Computed values

According to PBEsol+DMFT at 600 K, paramagnetic, rhombohedral NiLaO$_3$ [R$\bar{3}$c] has a DMFT mass enhancement of 2.8, a DMFT electronic specific heat coefficient per formula unit of 11.4 mJ/(mol K²), a largest instantaneous local magnetic moment along one axis from DMFT of 1.37 μ_B, a maximum persistent local magnetic moment along one axis in the paramagnetic state (DMFT) of 0.6 μ_B and a band gap of the paramagnetic state from DMFT of 0.0 eV. Experimentally, it has a Sommerfeld coefficient of 11.7 mJ/(mol K²) (on a single crystal) and a band gap of 0 eV (a metal, no gap).